At the GGA-PBEsol level, Pd7Cd (Fm-3m) (-2.4% biaxial strain in the (110) plane) shows a density of states N(E) averaged over approximately EF ± 0.2 eV of 1.343 states/eV per atom, an E_strain of 13.52 meV per atom and an avg. in-plane stress (+ = tension) of -6.101 GPa.
At the r2SCAN meta-GGA level, Ca2Cu3Ga5 (Ibam) shows an ε2 at 0.5 eV excluding the intraband (Drude) term of 83, an ε2 at 0.75 eV excluding the intraband (Drude) term of 38, an ε2 at 1 eV excluding the intraband (Drude) term of 24, an ε2 at 1.25 eV excluding the intraband (Drude) term of 20, an ε2 at 1.5 eV excluding the intraband (Drude) term of 20 and an ε2 at 2 eV excluding the intraband (Drude) term of 18.
According to r²SCAN+rVV10 with HSE06 band edges, indium at the cadmium position (In_Cd) in Cu2CdSiTe2Se2 (Fmm2) has an emission bandwidth at 300 K for hole capture by a center of charge 0 of 0.32 eV.
At the r²SCAN+rVV10 and r²SCAN level, NaBaBi (P-62m) shows a strongest IR peak position of 78 cm^-1, a maximum IR mode intensity of 133 km/mol, a summed IR intensity ΣI_IR of 395 km/mol and a highest polar longitudinal optical phonon frequency of 159 cm^-1.
According to r²SCAN+rVV10 shifted to the HSE06 gap, Li2TlTmCl6 (R-3) has a long-wavelength refractive index of 1.73, an electronic contribution to the dielectric constant of 3.01, a refractive index n (λ = 589 nm) of 1.76, a birefringence in the long-wavelength limit of 0.033, a 589 nm birefringence of 0.038 and an Abbe value of 34.
At the r2SCAN meta-GGA level, TiPt3 on Cd2SeTe(001) shows a specific interfacial energy of 0.85 J/m2.
According to r2SCAN meta-GGA, Y4MgRu2Zn (R-3m) has an Y 4d PDOS at EF (states/eV/Y atom) of 0.61, a Ru 4d PDOS at EF (states/eV/Ru atom) of 0.44 and a Zn 3d PDOS at EF (states/eV/Zn atom) of 0.014.
According to r2SCAN meta-GGA, ZrNF (R-3m) has a m* of holes parallel to the (001) plane of 0.87 m0.
According to r2SCAN meta-GGA, Sr2MgPd3Zn4 (P-4m2) has an unsigned quadrupole coupling constant (QCC) of Mg of 1.11 MHz and a highest nuclear quadrupole resonance frequency of magnesium of 0.332 MHz.
At the MN15 level, CdMgS2 (I-42d) shows a calculated Eg (direct) of 4.483 eV.
At the r²SCAN+rVV10 level, PNTe (Cmcm) shows a formation energy from the elements of 0.1 eV per atom.
According to r2SCAN meta-GGA, GdZrO4 (P-1) has a maximum atomic magnetic moment μ_max of 6.89 μ_B, a saturation magnetisation μ_0M_s of 0.02 T and a magnetic energy difference ΔE = E_other − EFM (lowest-energy other order) of -4 meV per magnetic atom.
According to r2SCAN meta-GGA, LaCuW2O8 (P-1) has a u_rms(W) along a at 298 K of 0.068 angstrom, a b-axis RMS displacement of W at 298 K of 0.070 angstrom, a square root of the c-axis mean-square displacement (MSD) of W at 298 K of 0.076 angstrom, a u_rms(O) along a at 298 K of 0.092 angstrom, a b-axis RMS displacement of O at 298 K of 0.097 angstrom and a square root of the c-axis mean-square displacement (MSD) of O at 298 K of 0.102 angstrom.
According to r²SCAN+rVV10, Rb3BS3 (P21/c) (calculated at 300 K) has a 50% thermal conductivity accumulation frequency of 24 cm^-1 and a 90% thermal conductivity accumulation frequency of 76 cm^-1.
At the r2SCAN meta-GGA level, the (110) surface of Ca2GeO4 (Pnma) (ending in GeO over 2 O and O) shows a specific surface energy of 1.4 J/m2.
According to MACE-MPA-0 (machine-learned potential), YScAl2N4 (I-4m2) has a lowest optical-branch frequency at the BZ center (negative for an imaginary mode) of -251.3 cm^-1.
According to r2SCAN meta-GGA, ZnS (zinc sulfide) (R3m) (biaxially strained by +4.5% in the (0001) plane) has a lowest optical-branch frequency at the BZ center (negative for an imaginary mode) of 58.70 cm^-1.
According to r2SCAN meta-GGA, CaLaZn3 (Cmcm) has a N(EF) of 0.86 per eV per atom.
According to GGA-PBEsol, half-Heusler titanium nickel tin (F-43m) (remark: without LO-TO splitting) has a highest Γ-point phonon frequency of 254 cm^-1. When it is measured, the highest zone-centre phonon is 255 cm⁻¹ (Raman spectroscopy).
At the r²SCAN + spin-orbit coupling level, K6HBr5 (C2/m) shows a valence-band spin splitting of 0.00 meV, a valence-band linear Rashba/Dresselhaus spin-splitting coefficient of 0.00 eV Å, a spin splitting of the conduction band of 0.00 meV and a k-linear conduction-band spin-splitting coefficient of 0.00 eV Å.
According to PET-OMat-S (machine-learned potential), MgCd3Se4 (C2/m) has a lowest optical-branch frequency at the BZ center (negative for an imaginary mode) of 33.02 cm^-1.
At the r2SCAN meta-GGA level, CaCoGe3 (I4mm) shows a C11 of 145 GPa, a C12 of 57.0 GPa, a C13 of 67.0 GPa, a C33 of 159 GPa, a C44 of 36.7 GPa and a C66 of 45.9 GPa.
At the GGA-PBEsol level, ScHf5 (P-62m) shows a density of states N(E) averaged over approximately EF ± 0.2 eV of 0.662 states/eV per atom.
According to r²SCAN+rVV10 with HSE06 band edges, a selenium-on-molybdenum antisite defect (Se_Mo) in MoSeS (molybdenum sulfide selenide) (P-6m2) (site 1a: 0 0 0) (remark: further charges may be stable) has a no-phonon line energy for hole trapping by the defect in charge state -1 of 0.67 eV, a structural relaxation energy after a defect of charge -1 captures a hole of 0.03 eV, an Eem (radiative h⁺ capture, initial charge -1) of 0.64 eV and an emission bandwidth at 300 K for hole capture by a center of charge -1 of 0.09 eV.
According to r2SCAN meta-GGA, CaH4C4O6 (calcium tartrate) (C2221) has a C44 of 27.6 GPa, a C55 of 11.7 GPa and a C66 of 15.4 GPa.
At the r2SCAN meta-GGA level, type-I clathrate Si (Pm-3n) shows an energy separation ΔE to the next valence band of 0.00 eV.
At the r²SCAN with HSE06 band edges level, a vacancy on the magnesium sublattice (V_Mg) in MgZn3Se4 (I-42m) (remark: further charges may be stable) shows an emission bandwidth at 300 K for electron capture by a center of charge -1 of 0.36 eV.
According to r²SCAN+rVV10, Ti3O5(OH)2 (C2/m) (remark: has imaginary modes) has a minimum phonon frequency (negative if imaginary) of -300 cm^-1, a largest phonon frequency in the Brillouin zone of 3811 cm^-1 and an ωLO,max at Γ of 3809 cm^-1.
According to PBEsol+SOC, Heusler MnCo2Si (Fm-3m) (biaxially strained by -1.2% in the (001) plane) has a density of states N(E) averaged over approximately EF ± 0.2 eV of 0.307 states/eV per atom, a largest on-site spin moment of 2.921 μ_B and a largest absolute orbital contribution to an atom's magnetic moment of 0.026 μ_B. As measured, unstrained MnCo2Si (L21, Fm-3m) has an ordered moment of 3.6 μB (for Mn).
According to r2SCAN meta-GGA, Ni2PtAl3 (P-3m1) has a DOS(EF) (with SOC) of 0.38 per eV per atom and a cohesive energy with SOC of 4.95 eV per atom.
According to r2SCAN meta-GGA, Cu at infinite dilution in La3Ni3Zn (Cmcm) (remark: it replaces Ni) has a ΔH_sol at saturation of 0.07 eV and a volume difference relative to the pure host of 3.9 Å³ per solute atom.
At the r2SCAN meta-GGA level, TiAg3Zn4 (P4/mmm) (remark: metallic, and in good metals electrons carry most of the heat) shows a K/μ of 2.67, a longitudinal elastic wave velocity (vl) of 4.40 km/s, a sound velocity vT (shear mode) of 2.20 km/s, a mean acoustic wave velocity of 2.47 km/s, a T_Debye of 294 K and a theoretical minimum κL of 0.79 W m-1 K-1.